crystal & symmetry & expt. & functional & result \\
\hline
Pd$_{3}$Tl$_{2}$Te$_{2}$ & R$\bar{3}$m & - & PBEsol, quasi-harmonic to first order, at constant pressure & molar heat capacity C$_{p}$ at room temperature using the PBEsol functional 178.5 J/(mol K) \\
wurtzite InAs & P63mc & InAs (F-43m): standard entropy 75.7 J/(mol K) (single crystal, 298 K) & PBEsol & entropy at 298.15 K 78.82 J/(mol K) \\
Ag2BrCl & P4/mmm & - & PET-OMAD-S (machine-learned potential) & average linear CTE at room temperature 31.41 ppm/°C; Grüneisen coefficient at a temperature of 300 K 2.609; isobaric heat capacity at room temperature 105.28 J/(mol K); entropy at 298.15 K 205.24 J/(mol K) \\
BaPtSb & P$\bar{6}$m2 & Sommerfeld coefficient 6.87 mJ/(mol K²) (by heat capacity, on single crystals) & r²SCAN with the coupling to phonons & r2SCAN Sommerfeld coefficient 6.77 mJ/(mol K²) \\